DFT (r2SCAN) predicts that cubic GaAuNb₃ (space group P2₁3, #198) has a DOS at E_F of 0.40 per eV per atom.
r2SCAN+rVV10 predicts that Rb4PbBr6 (space group R-3c) has a bulk/shear modulus ratio of 1.80, a longitudinal speed of sound of 2.55 km/s, a v_t of 1.44 km/s, a v_m of 1.60 km/s, a θ_Debye of 143 K and a κ_min of 0.27 W/(m·K).
r2SCAN+rVV10 gives rhombohedral ScEr₃Tl₄S₈ (space group R3̄m, #166) an atomic volume of 24.6 A^3/atom.
DFT (r2SCAN) gives monoclinic Cr₅CsS₈ (space group C2/m, #12) (at 600 K) a frequency at which the normalised accumulated lattice thermal conductivity reaches 50% of 91 cm-1 and a frequency at which the normalised accumulated lattice thermal conductivity reaches 90% of 192 cm-1.
r2SCAN+rVV10 gives InBrCl4 (space group C2/c) a theoretical direct band gap of 2.96 eV.
r2SCAN+U predicts that KSrUCl6 (space group P-31c) has a magnitude of e²qQ/h at the Sr site of 16.3 MHz, a highest-frequency Sr NQR line of 2.71 MHz, a main component V_zz of the EFG tensor at Cl of -3.14 ×10²¹ V/m², an asymmetry parameter of the electric field gradient at Cl of 0.61, a magnitude of e²qQ/h at the Cl site of 6.20 MHz and a highest-frequency Cl NQR line of 3.28 MHz.
DFT (r2SCAN) gives monoclinic AuSi (space group C2/m, #12) an interband contribution to ε_2 at 3 eV of 22 and an interband contribution to ε_2 at 5 eV of 7.5.
HSE06 + spin-orbit coupling predicts that BaRh2Si9 (space group C2/c) has a relaxation-time-normalized electrical conductivity of the undoped crystal along its most conductive axis at room temperature of 0.0087 ×10¹⁸ per Ω m s, a relaxation-time-normalized electrical conductivity of the undoped crystal along its most conductive axis at 600 K of 0.57 ×10¹⁸ per Ω m s, a relaxation-time-normalized electrical conductivity of the undoped crystal along its most conductive axis at 900 K of 2.6 ×10¹⁸ per Ω m s, an undoped electrical conductivity over relaxation time along the second principal axis at room temperature of 0.0030 ×10¹⁸ per Ω m s, an undoped electrical conductivity over relaxation time along the second principal axis at 600 K of 0.26 ×10¹⁸ per Ω m s and an undoped electrical conductivity over relaxation time along the second principal axis at 900 K of 1.6 ×10¹⁸ per Ω m s.
r2SCAN+D3(BJ) predicts that tetragonal YBaSe₂F (space group P4/mmm, #123) (-3% biaxial strain in the (001) plane) has a strain energy per atom of 25.77 meV per atom and an average in-plane stress (tensile positive) of -5.472 GPa.
r2SCAN + spin-orbit coupling predicts that triclinic C₈H₁₄CdO₁₂ (space group P1̄, #2) has a valence-band spin splitting of 0.00 meV, a spin-splitting parameter α of the valence band of 0.00 eV Å, a magnitude of the conduction-band spin splitting of 0.00 meV and a spin-splitting coefficient α_CB of 0.00 eV Å.
r2SCAN with HSE06 band edges gives the point defect B_C in monoclinic Ho₂Si₄CN₆ (space group P2₁/c, #14) a zero-phonon transition energy for electron capture by the q = 0 defect of 3.17 eV, an E_rel (e⁻ capture at q = 0) of 0.89 eV, a mean phonon energy ħω for electron capture at q = 0 of 79 meV, a PL band maximum ħω_max for radiative capture of a CBM electron in charge state 0 of 2.27 eV and a spectral width of the emission at room temperature (e⁻ capture, initial q = 0) of 0.66 eV.
DFT (r2SCAN) gives SrTi2O5 (space group C2) (remark: signs depend on the cell's orientation) an EO coefficient r22 of 16.1 pm/V, an EO coefficient r43 of 11.7 pm/V, an EO coefficient r32 of 3.83 pm/V, an EO coefficient r12 of 3.51 pm/V, an EO coefficient r63 of 3.37 pm/V and an EO coefficient r61 of 1.94 pm/V.
DFT (r2SCAN) gives the neutral point defect V_N in monoclinic Ca₅Ge₂N₆ (space group C2/m, #12) (site 4i at 0.35 0 0.08, N-rich) an E_f (unrelaxed) of 2.68 eV and a ΔM_tot of 1 Bohr magnetons.
r2SCAN+rVV10 predicts that the TiSi₂ (010) (Fddd)/tetragonal AgYTe₂ (101) interface (remark: this method failed a lab check: work of separation) has a work of separation W_sep of 1.21 J/m^2.
DFT (r2SCAN) gives the (221) surface of NdB4 (space group P4/mbm) (ending in 2 B over Nd) a work function Φ of 3.90 eV.
DFT (r2SCAN) predicts that orthorhombic Ta₂MgS₄ (space group Imm2, #44) has a stiffness coefficient c44 of 15.6 GPa, a stiffness coefficient c55 of 79.7 GPa and a stiffness coefficient c66 of 1.1 GPa.
r2SCAN+rVV10 predicts that Cs3AcSb2O6 (space group P-3m1) has an effective mass of electrons of 1.40 m_e.
DFT (r2SCAN) gives hexagonal ZnTi₄C₂S (space group P6̄m2, #187) a DOS at E_F of 0.37 per eV per atom.
DFT (r2SCAN) gives orthorhombic ZnBaOSe (space group Cmcm, #63) an elastic shear modulus of 35.3 GPa, a Young modulus of 88.1 GPa, a Poisson's ratio σ of 0.25, a mass per unit volume of 5.91 g cm⁻³, a K of 58.3 GPa and an elastic anisotropy (universal index) of 0.66.
r2SCAN+rVV10 predicts that Pna21 MgGeN2(010) on P63mc InN(10-10) has a work of separation W_sep of 1.69 J/m^2, a smallest cross-interface atomic separation of 1.56 Å and an interfacial dipole energy of -0.58 eV.
DFT (r2SCAN) gives monoclinic Cu₃HfSi₂ (space group C2/m, #12) a plasma frequency ω_p of 3.94 eV, a √⟨v_F²⟩ of 5.95 ×10⁵ m/s, a product of electrical resistivity ρ and carrier mean free path λ of 19.8 ×10⁻¹⁶ Ω m², an ω_p,min of 3.56 eV, a maximum plasma frequency of 4.27 eV and a product of resistivity and electron mean free path along the most favourable axis of 17.2 ×10⁻¹⁶ Ω m².
r2SCAN + spin-orbit coupling predicts that monoclinic CdCu₂GeSe₄ (space group Pc, #7) (remark: The undoped crystal's own electrons and holes change the coefficient by 10 μV/K or more up to 10¹⁸ per cm³ at 300 K, up to 10¹⁹ at 600 K and up to 10²⁰ at 900 K, and the second set's often at heavier doping and lower temperature too. Those values, of which some even have their sign reversed, hang on the gap, and on giving electrons and holes the same relaxation time. r2SCAN usually makes a gap too narrow. HSE06 gives these bands a gap of 0.85 eV) has a lowest principal conductivity over scattering time at room temperature without doping of 0.037 ×10¹⁸ per Ω m s, a lowest principal conductivity over scattering time at 600 K without doping of 0.47 ×10¹⁸ per Ω m s and a lowest principal conductivity over scattering time at 900 K without doping of 1.3 ×10¹⁸ per Ω m s.
DFT (r2SCAN) predicts that tetragonal Au₅AgCu₄ (space group P4/mmm, #123) has an elastic shear modulus of 29.0 GPa, a Young modulus of 81.8 GPa, a Poisson's ratio σ of 0.41, a mass per unit volume of 14.8 g cm⁻³, a K of 150 GPa and an elastic anisotropy (universal index) of 3.6.
hybrid DFT (HSE06) gives 27H-SiC a clamped-ion dielectric permittivity ε(∞) of 6.46, a refractive index (RI) of 2.54, a birefringence Δn of 0.039, a normal-incidence reflectance below the band gap of 0.189 and an electronic polarisability of 3.18 Å³ per formula unit. As measured, SiC (F-43m) has an electronic permittivity of 6.52. As measured, SiC (phase not stated) has a refractive index of 2.55. As measured, SiC (α (4H or 6H)) has a size of the birefringence of 0.043 (single crystal, at 589 nm).